1. KBaGaF₆ (P312): r²SCAN shifted to the HSE06 gap refractive index at 589 nm (across c) 1.43, refractive index at 589 nm (along c) 1.42
2. YO(OH) (yttrium oxyhydroxide) (P2₁/m): r2SCAN meta-GGA net magnetic moment 0.00 μB/atom
3. CaIrPdGe₂ (I-4m2): r2SCAN meta-GGA (remark: metallic, and in good metals electrons carry most of the heat) bulk over shear modulus 2.78, longitudinal sound speed 4.24 km/s, transverse sound speed 2.09 km/s, mean sound speed 2.35 km/s, Debye temperature 265 K, minimum lattice thermal conductivity 0.68 W/(m K)
4. AgIn2SbTe2 (I-4m2): r²SCAN+rVV10 bulk modulus 45 GPa
5. C₁₀H₁₆CaCuO₁₀ (P-1): r²SCAN+rVV10 bulk over shear modulus 2.55, longitudinal sound speed 4.18 km/s, transverse sound speed 2.12 km/s, mean sound speed 2.38 km/s, Debye temperature 337 K, minimum lattice thermal conductivity 1.1 W/(m K)
6. V₂MnPd₆ (C2/m): LDA (VWN) density of states within about 0.2 eV of the Fermi level 0.958 states/eV per atom, spin polarisation near the Fermi level -17.42 %, largest spin moment on one atom 3.559 μB
7. Ag₂Pt₃Zn (P4/mmm): HSE06 hybrid DFT elastic constant C33 190.8 GPa, elastic constant C44 61.33 GPa, Poisson's ratio (Hill average) 0.371, longitudinal speed of sound in a polycrystal 3.850 km/s, transverse speed of sound in a polycrystal 1.746 km/s, elastic Debye temperature 234.6 K
8. olivine-type Ca₂SiSe₄: r²SCAN+rVV10 mean electron effective mass 0.92 m_e
9. Pt₂Zn₂Ga (P-3m1): r2SCAN meta-GGA interband ε2 (3 eV) 8.9, interband ε2 (5 eV) 6.5
10. Cu₃Cr₈SnS₁₆ (R3m): HSE06 hybrid DFT computed gap of one spin 0.45 eV
11. Co4BP3 (Pm): r2SCAN meta-GGA mean Bader basin volume (Co) 9.4 Å³, mean Bader basin volume (B) 8.6 Å³, mean Bader basin volume (P) 12.4 Å³
12. HfTi₅C₄ (C2/m): r2SCAN meta-GGA electrons per atom (filled shells, Hf 5d) 3.0, electrons per atom (filled shells, Ti 3d) 2.7, band centre from the Fermi level (filled shells, Ti 3d) -2.32 eV, electrons per atom (filled shells, C 2p) 3.4, band centre from the Fermi level (filled shells, C 2p) -3.41 eV
13. La₃In₂ (Immm): DFT (PBEsol) elastic Debye temperature 186.4 K
14. Mo3Ru3AgAl (Pmm2), +3% shear strain between [010] and [001]: HSE06 hybrid DFT computed band gap 0.00 eV
15. La₄Pd₃Sn (Pmm2): r2SCAN meta-GGA (remark: metallic, and in good metals electrons carry most of the heat) bulk over shear modulus 3.54, longitudinal sound speed 3.46 km/s, transverse sound speed 1.57 km/s, mean sound speed 1.77 km/s, Debye temperature 174 K, minimum lattice thermal conductivity 0.40 W/(m K)
16. Cs2NaCuF6 (Fm-3m): r2SCAN meta-GGA electrons per atom (filled shells, Cs 5p) 5.9, band centre from the valence band top (filled shells, Cs 5p) -4.22 eV, electrons per atom (filled shells, Cu 3d) 8.7, band centre from the valence band top (filled shells, Cu 3d) -2.97 eV, electrons per atom (filled shells, F 2p) 5.7, band centre from the valence band top (filled shells, F 2p) -1.38 eV
17. tetragonal Ba₄As₂O(001) on a hexagonal ZnO(10-10) substrate: r²SCAN+rVV10 work of separation 1.69 J/m², shortest distance across 2.41 Å, interface dipole -1.73 eV
18. CuAlSn (F-43m): HSE06 hybrid DFT density of states within about 0.2 eV of the Fermi level 0.253 states/eV per atom, mean Fermi velocity 12.35 10⁵ m/s, shear modulus (Hill average) 31.62 GPa, Young's modulus (Hill average) 83.77 GPa, elastic constant C11 115.2 GPa, elastic constant C12 61.96 GPa
19. PtNi (R-3m), spins ferromagnetic: r2SCAN meta-GGA net magnetic moment 0.55 μB/atom; vs measured: Ni0.5Pt0.5 (alloy, Fm-3m): saturation moment per atom 0.22 μB (average moment per atom)
20. cubic Na3SbSe4 (I-43m): r²SCAN+rVV10 bulk over shear modulus 3.75, longitudinal sound speed 2.82 km/s, transverse sound speed 1.25 km/s, mean sound speed 1.41 km/s, Debye temperature 143 K, minimum lattice thermal conductivity 0.34 W/(m K)
21. NbMo₃ (P4/mmm): r2SCAN meta-GGA interband ε2 (0.5 eV) 33, interband ε2 (0.75 eV) 21, interband ε2 (1 eV) 28, interband ε2 (1.25 eV) 36, interband ε2 (1.5 eV) 34, interband ε2 (2 eV) 28
22. NbMoW6 (Pmmm), 1 + 1 superlattice: PET-OMat-S (machine-learned potential) volume 16.3 Å³/atom
23. Au₆AlGe₂ (C2/m): r2SCAN meta-GGA mean Bader charge (Au) -0.46 e, mean Bader charge (Al) 1.86 e, mean Bader charge (Ge) 0.44 e
24. K₄Pa₃NbO₁₂ (Im-3m): r2SCAN meta-GGA electrons per atom (filled shells, K 3p) 6.0, band centre from the valence band top (filled shells, K 3p) -11.81 eV, electrons per atom (filled shells, Pa 6d) 1.6, band centre from the valence band top (filled shells, Pa 6d) -2.94 eV, electrons per atom (filled shells, Pa 5f) 1.5, band centre from the valence band top (filled shells, Pa 5f) -1.69 eV